compound & symmetry & case & theory & result & lab value \\
\hline
ordered Ba$_{1.5}$Sr$_{0.5}$NiBiO$_{6}$ & P$\bar{4}$m2, tetragonal & - & PBEsol+DMFT & electronic heat capacity coefficient γ 3.69 mJ/(mol K²) & - \\
ordered Y$_{2}$NiAl$_{0.5}$Ga$_{0.5}$ & P4/mmm, tetragonal & - & PBEsol+DMFT & electronic heat capacity coefficient γ 8.080 mJ/(mol K²) & - \\
CCoGeSc$_{2}$ & C2/m, monoclinic & - & PBEsol+DMFT & electronic heat capacity coefficient γ 8.750 mJ/(mol K²) & - \\
FeIrPtRh & Pmmm, orthorhombic & - & r²SCAN & energy above hull 32 meV/atom; cohesive energy 5.90 eV/atom; states at Fermi level 0.69 per eV per atom; unenhanced Sommerfeld coefficient 6.48 mJ/(mol K²); density 16.26 g/cm³; formation energy with spin-orbit coupling -0.167 eV/atom & - \\
CuMnTe$_{3}$Y & Cmcm, orthorhombic & - & r²SCAN+rVV10 & vibrational entropy (50 K) 42.6 J/(mol K); vibrational entropy (100 K) 108.6 J/(mol K); vibrational entropy (200 K) 199.2 J/(mol K); vibrational entropy (298 K) 256.8 J/(mol K); vibrational entropy (600 K) 359.4 J/(mol K); vibrational entropy (1000 K) 435.6 J/(mol K) & - \\
SmNiP & P63/mmc & - & r²SCAN & energy above hull 7 meV/atom; states at Fermi level 0.56 per eV per atom; unenhanced Sommerfeld coefficient 3.96 mJ/(mol K²); density 7.52 g/cm³ & - \\
1T-PdTe$_{2}$ & - & - & PBEsol+DMFT & electronic heat capacity coefficient γ 3.579 mJ/(mol K²) & Sommerfeld coefficient 6 mJ/(mol K²) (from 0.4 to 3 K, from the normal state's heat capacity, on a single crystal) \\
O$_{32}$PdSn$_{7}$Sr$_{16}$ & P2/m, monoclinic & temperature: 300 & PET-OMAD, anharmonic (SCPH), at 300 K, on a structure that the potential relaxed and DFT didn't & volume at 300 K by SCPH in a learned potential 14.81 Å³ per atom; vibrational entropy at 300 K by SCPH in a learned potential 1411 J/(mol K) & - \\
CaMnTi(PO4)3 & Cc & - & r²SCAN+U & vibrational entropy (50 K) 22 J/(mol K); vibrational entropy (100 K) 76 J/(mol K); vibrational entropy (200 K) 196 J/(mol K); vibrational entropy (298 K) 301 J/(mol K); vibrational entropy (600 K) 542 J/(mol K); vibrational entropy (1000 K) 751 J/(mol K) & - \\
CoPRh & P4/nmm, tetragonal & - & PBEsol+DMFT & electronic heat capacity coefficient γ 6.471 mJ/(mol K²) & - \\
Ba2NiN2 & I4/mmm & - & r²SCAN & vibrational entropy (50 K) 21.0 J/(mol K); vibrational entropy (100 K) 61.5 J/(mol K); vibrational entropy (200 K) 122.5 J/(mol K); vibrational entropy (298 K) 164.0 J/(mol K); vibrational entropy (600 K) 244.5 J/(mol K); vibrational entropy (1000 K) 306.5 J/(mol K) & - \\
hexagonal CW & P$\bar{6}$m2, hexagonal & - & r²SCAN & electron phonon coupling lambda 0.16; three lowest branches share of lambda 45 %; superconducting temperature 0.00 K; superconducting temperature anisotropic 0.00 K; Sommerfeld coefficient with phonon enhancement 0.74 mJ/(K² mol of formula units); states of both spins at Fermi level 0.14 per eV per atom & Sommerfeld coefficient 0.79 mJ/(mol K²); CW (B1, Fm-3m): superconducting temperature 10 K (composition approximate) \\
L10 CoPt & P4/mmm & -2.25% biaxial strain in the (001) plane & PBEsol+DMFT & electronic heat capacity coefficient γ 31.70 mJ/(mol K²) & - \\
Y2Ni2Cu3 & C2/m & (100) surface, 4.4 Å film & PBEsol+DMFT & electronic heat capacity coefficient γ 7.280 mJ/(mol K²) & - \\
AsPt$_{6}$SiSr$_{2}$ & R$\bar{3}$m, rhombohedral & - & r²SCAN & energy above hull 84 meV/atom; cohesive energy 5.33 eV/atom; states at Fermi level 0.34 per eV per atom; unenhanced Sommerfeld coefficient 8.1 mJ/(mol K²); density 11.73 g/cm³; formation energy with spin-orbit coupling -0.762 eV/atom & - \\
Ir$_{2}$Ni(001) slab & I4/mmm, tetragonal & 10.8 Å thick & PBEsol+DMFT & electronic heat capacity coefficient γ 13.098 mJ/(mol K²) & - \\
AgHg2InSe4 & Cm & - & r²SCAN+rVV10 & energy above hull 29 meV/atom; cohesive energy 2.61 eV/atom; states at Fermi level 0.007 per eV per atom; unenhanced Sommerfeld coefficient 0.128 mJ/(mol K²); density 6.93 g/cm³; formation energy with spin-orbit coupling -0.352 eV/atom & - \\
Co$_{3}$CrRh$_{5}$ & Imm2, orthorhombic & - & PBEsol+DMFT & electronic heat capacity coefficient γ 58.824 mJ/(mol K²) & - \\
AlCd$_{4}$PTe$_{4}$ & P2$_{1}$, monoclinic & - & PET-MAD, harmonic, on a structure that the potential relaxed and DFT didn't & ratio of the lowest phonon gap's upper edge to its lower (1 if there is no gap) by a learned potential 1; zero-point energy by a learned potential 25.5 meV per atom; vibrational entropy at 298 K by a learned potential 431 J/(mol K) & - \\
Y6ScIn & P4/mmm & - & r²SCAN & energy above hull 64 meV/atom; cohesive energy 4.02 eV/atom; states at Fermi level 0.83 per eV per atom; unenhanced Sommerfeld coefficient 15.68 mJ/(mol K²); density 4.77 g/cm³ & - \\
AgCaSb & P6$_{3}$/mmc, hexagonal & - & r²SCAN+rVV10 & energy above hull 26 meV/atom; cohesive energy 3.51 eV/atom; states at Fermi level 0.02 per eV per atom; unenhanced Sommerfeld coefficient 0.15 mJ/(mol K²); density 5.91 g/cm³; formation energy with spin-orbit coupling -0.779 eV/atom & - \\
monoclinic CaGa$_{2}$O$_{4}$ & - & - & r²SCAN & vibrational entropy (50 K) 9.8 J/(mol K); vibrational entropy (100 K) 37.8 J/(mol K); vibrational entropy (200 K) 94.5 J/(mol K); vibrational entropy (298 K) 142.1 J/(mol K); vibrational entropy (600 K) 246.4 J/(mol K); vibrational entropy (1000 K) 331.1 J/(mol K) & - \\
CaGe$_{2}$Pt$_{4}$ & P4$_{2}$/mnm, tetragonal & - & r²SCAN & energy above hull 12 meV/atom; cohesive energy 5.38 eV/atom; states at Fermi level 0.43 per eV per atom; unenhanced Sommerfeld coefficient 7.07 mJ/(mol K²); density 13.28 g/cm³; formation energy with spin-orbit coupling -0.701 eV/atom & - \\
AuCa$_{2}$Ge$_{4}$Ir$_{3}$ & P$\bar{4}$m2, tetragonal & - & r²SCAN & energy above hull 109 meV/atom; cohesive energy 5.02 eV/atom; states at Fermi level 0.54 per eV per atom; unenhanced Sommerfeld coefficient 12.8 mJ/(mol K²); density 10.27 g/cm³; formation energy with spin-orbit coupling -0.569 eV/atom & - \\